Computed values

* MgAu2RhO4 [P2/m]: PBEsol D_calc 10.02 g/cm3, DOS(EF) 0.70 per eV per atom
* LiCaCu2As2 [P63/mmc]: PBE D_calc 5.22 g/cm3, E_hull (compound itself excluded from the hull) -7 meV per atom, E_coh per atom 3.35 eV per atom, DOS(EF) 0.27 per eV per atom
* CdCSe3 [R-3c]: PBEsol C33 45.15 GPa, C44 12.00 GPa, Poisson's ratio (Voigt–Reuss–Hill average) 0.357, polycrystalline longitudinal sound velocity 3.527 km s⁻¹, aggregate shear-wave velocity VS 1.664 km s⁻¹, Debye temperature from elastic constants 196.4 K
* ZnO [F-43m]: PBEsol Hill shear modulus 39.54 GPa, polycrystalline Young's modulus (Hill) 108.8 GPa, energy difference ΔE vs. the rock salt (B1) structure -103.4 meV per atom, Poisson's ratio (Voigt–Reuss–Hill average) 0.375, polycrystalline longitudinal sound velocity 5.889 km s⁻¹; vs experiment: ZnO (P63mc): shear modulus = 47 GPa, Young's modulus = 124 GPa (298 K), longitudinal speed of sound = 6350 m/s; ZnO (wurtzite, P63mc): Poisson's ratio = 0.35 (Voigt average from measured single-crystal stiffnesses)
* CaLuIr2 [Fm-3m]: PBE D_calc 12.95 g/cm3, E_hull (compound itself excluded from the hull) 160 meV per atom, E_coh per atom 5.67 eV per atom, DOS(EF) 0.41 per eV per atom
* antifluorite Na2Se: PBE0@PBE theoretical band-gap energy 3.6 eV
* NaInO2 [R-3m]: HSE06@PBE theoretical Eg^dir 3.599 eV; vs experiment: band gap = 3.9 eV (rhombohedral delafossite, powder, diffuse reflectance spectroscopy)
* MgZnSe2 [P3m1]: LDA electron effective mass 0.12 mₑ
* Mo4Se3S5 [Cm], -3.6% isotropic strain within the (100) plane: r2SCAN+D3(BJ) (remark: doubtful) electron effective mass 0.48 mₑ
* AgMnCl4 [Fdd2]: r2SCAN+U total magnetic moment per atom 0.7 Bohr magnetons per atom
* Lu2OsIr [Fm-3m], NM calculation: PBE D_calc 16.19 g/cm3, E_coh per atom 6.55 eV per atom, DOS(EF) 0.48 per eV per atom
* Rb2KMnF6 [I4/m]: r2SCAN+U volume 17 Å^3/atom
* GaNbO4 [C2/m]: r2SCAN formation energy per atom -2.6 eV per atom
* NiGa2 [P-3m1], on the lattice of NiAl2: PBE (remark: doubtful) ⟨vF⟩ 6.177 10⁵ m/s
* rock-salt LaSe [Fm-3m]: derived from r2SCAN and from the RPA on formation and cohesion (on PBE's orbitals) random-phase approximation (RPA) correction to the energy of formation 0.17 eV per atom
* BOF [Pmn21]: r2SCAN D_calc 2.80 g/cm3, E_coh per atom 6.03 eV per atom
* LiOH [P4/nmm], sheet, 3 layers: PBEsol+D3(BJ) cleavage energy Ecl 0.6 J/m²
* Au2InGa2 [P63/mmc], Au_In[0], 30-atom supercell, referenced to the pure elements: r2SCAN formation energy 0.9 eV
* Hg2CdCl4 [C2/m]: HSE06+D3 theoretical band-gap energy 3.8 eV
* CaNiGe [Pnma], wavelength: 350, thickness: 10: PBEsol, from the optical spectrum ωp,intra 3.58 eV
* CrVO3(OH) [Pm]: r2SCAN formation energy per atom -2.2 eV per atom
* LiGdTi2O6 [Pmn21]: r2SCAN+U (remark: the magnetic order is undecided) largest site-resolved magnetic moment 6.86 μB, volume magnetization μ0M 0.74 T, energy of the lowest non-ferromagnetic order relative to the ferromagnetic state 0.0 meV per magnetic atom
* CsMo2F7 [P4/mmm]: r2SCAN+U total magnetic moment per atom 0.0 Bohr magnetons per atom
* Ba(OH)Cl·2H2O [P4/nmm]: r2SCAN+rVV10 total magnetic moment per atom 0.0 Bohr magnetons per atom